MACE-MPA-0 (machine-learned potential) predicts that Zr2Ga (space group No. 140) has a mean atomic volume of 20.3 Å3/atom. In experiments on Zr2Ga (I4/mcm), the volume is 20.39 Å³/atom (diffraction).

DFT-PBE gives zinc-blende InAs (space group F-43m) (remark: without LO-TO splitting) a maximum zone-center phonon frequency (no LO-TO splitting) of 199 cm^-1. In experiments on it, the highest zone-centre phonon is 216.3 cm⁻¹ (Raman line scan).

DFT-PBE gives delafossite CuInO2 ((11-20) in-plane biaxial strain of +1.5%) a mean atomic volume of 14.6 Å3/atom. Measurements on unstrained CuInO2 (R-3m) find a volume of 13.60 Å³/atom (diffraction).

r2SCAN+rVV10 predicts that Na2Ba3Te2F4 (space group No. 139) has a theoretical density of 4.78 g/cc, an energy above the lowest-energy combination of other phases of 31 meV per atom and an energy of cohesion of 4.57 eV per atom.

PBEsol+DMFT at 600 K with a fixed double counting, paramagnetic gives SmMnCoSi2 (space group No. 119) (double counting: fixed, kelvin: 600) (remark: 4f levels left out; 4f moments left out) a DMFT gap in the paramagnetic phase of 0.0 eV, a DMFT quasiparticle mass enhancement m*/mb of 2.6, a Sommerfeld coefficient γ per formula unit from DMFT of 39.0 mJ/(mol K²), a maximum persistent local magnetic moment along one axis in the paramagnetic state (DMFT) of 1.6 μ_B and a largest unscreened (instantaneous) local moment along one axis within DMFT of 2.41 μ_B.

DFT-HSE06 gives Li3SrMnN3 (space group R-3) a theoretical band gap of 2.67 eV. In experiments on it, the band gap is 1.11 eV (powder, diffuse reflectance).

DFT-HSE06 gives Cs2CaGe4 (space group No. 146) a theoretical band gap of 1.87 eV.

PBEsol with the coupling to phonons predicts that InPb (space group No. 166) has a linear specific heat coefficient of 4.66 mJ/(mol K²).